| Crystal | Space group | System | Functional | Remark | Highest-frequency Γ mode without LO–TO splitting [cm-1] | experimental value |
|---|---|---|---|---|---|---|
| ordered GaP0.6Sb0.4 | R3m, No. 160 | (11-20) biaxial strain, ε = +3% | r2SCAN | without LO-TO splitting | 340 | - |
| CrB4 (chromium tetraboride) | Immm, No. 71 | - | PET-OMAD-S (machine-learned potential) | without LO-TO splitting | 932 | - |
| TaNbW2Co8 | P3m1, No. 156 | - | PBEsol | without LO-TO splitting | 400 | - |
| ramsdellite-type titanium dioxide | - | P = 5 GPa | HISS | without LO-TO splitting | 937 | TiO2 (rutile, P42/mnm) at ambient pressure: highest zone-centre phonon = 24.78 THz, or 826.6 cm⁻¹ (B2g mode, Raman scattering) |
| 3C-silicon carbide | - | (110) biaxial strain, ε = +0.5% | r2SCAN | without LO-TO splitting | 795 | unstrained SiC (3C (zinc blende), F-43m): highest zone-centre phonon = 797.5 cm⁻¹ (292 K, FTIR reflectance) |
| InGa3P3Sb | P3m1 | - | PET-MAD-S 1.6 (machine-learned potential) | without LO-TO splitting | 376 | - |
| RbAg3Te2 | P-3m1, No. 164 | (0001) biaxial strain, ε = +0.8% | r2SCAN | without LO-TO splitting | 222 | - |
| CaIrO4 | P2_1, No. 4 | - | r2SCAN | without LO-TO splitting | 755 | - |
| Ba10TiRu4O20 | Fmm2, No. 42 | - | r2SCAN | without LO-TO splitting | 563 | - |
| ScRuNiIn | F-43m | - | LDA | without LO-TO splitting | 244 | - |
| Mg2YIr2 | I4/mmm | on the lattice of Mg2YFe2 | r2SCAN | without LO-TO splitting | 338 | - |
| MgZrIrIn | F-43m, No. 216 | (001) biaxial strain, ε = +1.5% | PBEsol | without LO-TO splitting | 293 | - |